DFT results

At the PBE+U level, cubic Gd4NiIn6Ga6 (space group No. 229) shows a total magnetic moment per atom of 0.00 μ_B/atom.
At the r2SCAN level, hexagonal ScTiC2 (space group No. 194) shows a real part of the dielectric function at 633 nm of 7.5 and an imaginary part of the relative permittivity at 633 nm of 14.
At the r2SCAN level, tetragonal PbInN (space group No. 129) shows a D_calc of 9.048 g/cc, an average nearest-neighbor distance ⟨dNN⟩ of 2.174 Å, an a-axis length of 3.934 Å, a length of lattice vector c of 7.971 Å and a Pb-site bond length averaged over the 5 nearest neighbours of 2.689 Å.
At the r2SCAN+rVV10 level, Pm-3m PaIr3(100) on Pm-3m SrTiO3(100) (remark: this method failed a lab check: work of separation) shows a work of separation of 2.88 J/m².
At the r2SCAN+rVV10 level, triclinic C16H12BrNO5S (space group No. 2) shows an electron effective mass along [100] of 4.2 mₑ.
According to r2SCAN, hexagonal SrLa2Si6 (space group No. 191) has a modulus of rigidity of 20.9 GPa, a Young's modulus E of 57.1 GPa, a Poisson coefficient of 0.37, a D_calc of 4.48 g/cc, an incompressibility K of 72.3 GPa and an elastic anisotropy (universal index) of 16.
According to HSE06, rhombohedral silver aluminum diselenide(11-20) (space group No. 166) (film thickness 3.7 Å) has a calculated band gap of 3.20 eV. In the lab, bulk AgAlSe2 (I-42d) shows a band gap of 2.55 eV.
At the r2SCAN level, tetragonal Ni12Al3Sb (space group No. 123) shows a total magnetic moment per atom of 0.00 μ_B/atom.